| Crystal | Space group | System | Method | Volume [Å³/atom] | experiment |
|---|---|---|---|---|---|
| ZrSiO4 | I41/amd | +4.5% biaxial strain in the (110) plane | vdW-DF-C09 | 11.3 | unstrained ZrSiO4 (I41/amd): volume = 10.88 Å³/atom (diffraction) |
| HfO2 | Pca21 | - | DFT-PBEsol | 11.0 | HfO2 (P21/c): volume = 11.53 Å³/atom (diffraction) |
| Cs3Rb3ZnHg2Te3 | Imm2 | - | PET-OMat-S (machine-learned potential) | 44.5 | - |
| CaPtZn2Ge | Imm2 | - | DFT-r2SCAN | 18.4 | - |
| Li4BaBi2 | R-3m | - | r²SCAN+rVV10 | 25.8 | - |
| CaMg4Se5 | I4/m | - | DFT-r2SCAN | 21.7 | - |
| Cs2CaTeS | Ima2 | - | DFT-r2SCAN | 44.4 | - |
| CaPt6B2 | P6/mmm | at 1.5 GPa | DFT-HSE06 | 16.1 | - |
| Mn2AlGe | I4mm | +1% uniaxial strain along [110] | DFT-r2SCAN | 13.4 | - |
| CsHg4 | I4/mmm | - | r²SCAN+rVV10 | 31.9 | - |
| Zr5SiBi3 | P63/mcm | - | DFT-r2SCAN | 22.1 | - |
| orthorhombic Sr2Ge | Pnma | - | DFT-r2SCAN | 33.6 | volume = 33.67 Å³/atom (diffraction) |
| LaPt | Cmcm | - | PET-OMat-S (machine-learned potential) | 25.5 | - |
| KNbO3 | Pm-3m | - | r²SCAN+D3(BJ)-ATM | 12.7 | KNbO3 (P4mm): volume = 12.98 Å³/atom (diffraction) |
| Er3Al2 | P42/mnm | - | DFT-r2SCAN | 24.8 | - |
| RbIO3 | Pmn21 | - | DFT-r2SCAN | 18.7 | RbIO3 (Pm-3m): volume = 18.47 Å³/atom (diffraction) |
| Ru2Be2Ga | I4/mmm | - | DFT-r2SCAN | 11.4 | - |
| Th4CmO10 | I4/mmm | - | DFT-r2SCAN | 14.4 | - |
| full-Heusler ZrCo2Ga | Fm-3m | (001) in-plane biaxial strain of +2% | DFT-PBEsol | 13.6 | - |
| K2NiF6 | Fm-3m | - | MACE-MPA-0 (machine-learned potential) | 16.4 | - |
| CaAg2VO4 | P-1 | - | r²SCAN+U | 14.7 | - |
| Cd3Cu | P4/mmm | - | DFT-PBEsol | 18.1 | - |
| Nd3Te4 | I-43d | - | BLYP | 33.5 | volume = 29.95 Å³/atom (diffraction) |
| GeV2S4 | C2/m | - | DFT-r2SCAN | 18.2 | - |